Within r²SCAN, Ca₃O₂ in #147 (remark: the magnetic order is undecided) is found to have a net magnetic moment of 0.03 μB/atom. Hole carriers in lithium metaplumbate in #15 was studied in r2SCAN + SOC, where its highest power factor over relaxation time (300 K) equals 36 ×10¹⁰ W/(m K² s). Within HSE06, P 2p3/2 in NZP-type BaZr₄(PO₄)₆ is found to have a binding energy from the valence band top of 129.85 eV. trigonal HfTe₂(0001) on hexagonal Si₃N₄(0001) was studied in r2SCAN+rVV10 (remark: this method failed a lab check: work of separation), where its work of separation equals 0.44 J/m². Within r²SCAN, Y₂Zn₁₇ in #166 is found to have a superconducting temperature at other mu star (0.10) of 0.00 K and a superconducting temperature at other mu star (0.16) of 0.00 K. Within r2SCAN+U, Ag₃MnCl₂F₆ in #12 is found to have a quadrupole coupling size (Cl) of 28.3 MHz and a highest NQR line (Cl) of 14.4 MHz. ruthenium aluminide in #6 was studied in HSE06, where its volume equals 13.5 Å³/atom. Measurements on RuAl (Pm-3m) find a volume of 13.39 Å³/atom (diffraction). Within rSCAN, Bi₂GeTe₄ in #119 (remark: doubtful: it includes the strain energy of another functional's geometry) is found to have a formation energy of -0.06 eV/atom. When Bi2GeTe4 (R-3m) is measured, the formation enthalpy is -149.8 kJ/mol (powder, 298 K, EMF of concentration cells). Within r²SCAN, La₃Mg₃PdAu₂ in #189 is found to have a states at the Fermi level of 0.81 per eV per atom. Within r²SCAN, Sc9InAl2 in P4/mmm is found to have an elastic constant (C11) of 113 GPa, an elastic constant (C12) of 42.8 GPa, an elastic constant (C13) of 42.8 GPa, an elastic constant (C33) of 111 GPa, an elastic constant (C44) of 52.8 GPa and an elastic constant (C66) of 54.0 GPa. Within r2SCAN+rVV10, Tl₂CaMgBr₆ in #148 is found to have a formation energy of -1.57 eV/atom. La 3d5/2 in cubic lanthana was studied in HSE06, where its binding energy from the valence band top equals 826.62 eV. Within r2SCAN+U, MnGaIrO₆ in #15 is found to have a bulk modulus of 150 GPa. Within SG4, BaCo₂Si₂ in #139 is found to have a volume of 17.8 Å³/atom. CsRb₂Ag₃P₂ in #166 was studied in r2SCAN+rVV10 shifted to the HSE06 gap, where its computed onset above band gap equals 0.03 eV, its onset of direct absorption at 10 per μm equals 2.45 eV, its direct absorption at 589 nm equals 3.0 per μm and its efficiency of an ideal solar cell 0.5 μm thick by direct absorption equals 23.2 %. Within r²SCAN, Ti4N3O in Cmmm is found to have a phonon-limited resistivity at 300 K of 23.1 μΩ cm. Negative charge carriers (e⁻) in LuBi₂O₄I in #123 was studied in HSE06 + SOC, where its highest power factor over relaxation time (300 K) equals 2.2 ×10¹⁰ W/(m K² s), its highest power factor over relaxation time (600 K) equals 5.9 ×10¹⁰ W/(m K² s) and its highest power factor over relaxation time (900 K) equals 9.7 ×10¹⁰ W/(m K² s). CaSiB in #187 was studied in r²SCAN, where its colour CIELAB (L*) equals 56, its colour CIELAB (a*) equals 3, its colour CIELAB (b*) equals -5 and its colour CIELAB (C*) equals 6. Within BLYP, delafossite PdCrO₂ (remark: in its own antiferromagnetic order) is found to have a net magnetic moment of 0.00 μB/atom. Nb₄C₂PS in #187 was studied in r²SCAN, where its interband ε2 (0.5 eV) equals 45, its interband ε2 (0.75 eV) equals 61, its interband ε2 (1 eV) equals 64, its interband ε2 (1.25 eV) equals 39, its interband ε2 (1.5 eV) equals 23 and its interband ε2 (2 eV) equals 13. Hole carriers in α-zinc orthophosphate was studied in r2SCAN + SOC, where its Seebeck coefficient at 300 K (doping 1e+18 per cm³) equals 674 μV/K, its Seebeck coefficient at 300 K (doping 1e+19 per cm³) equals 475 μV/K, its Seebeck coefficient at 300 K (doping 1e+20 per cm³) equals 280 μV/K and its Seebeck coefficient at 300 K (doping 1e+21 per cm³) equals 108 μV/K. Within r²SCAN, Pt₄Zn₅Ga₂ in #10 is found to have a computed band gap with spin-orbit coupling of 0.00 eV. Within r²SCAN, Ag₂Nb₄O₁₁ in #9 is found to have an elastic constant (C44) of 36.8 GPa, an elastic constant (C55) of 42.5 GPa, an elastic constant (C66) of 16.9 GPa, an elastic constant (C15) of -9.3 GPa, an elastic constant (C25) of -12.1 GPa and an elastic constant (C35) of -21.6 GPa. La2Ni7Al3 in P2/m was studied in r²SCAN, where its field gradient Vzz (La) equals 11.0 ×10²¹ V/m², its field gradient's asymmetry (La) equals 0.20, its quadrupole coupling size (La) equals 54.6 MHz and its highest NQR line (La) equals 11.7 MHz.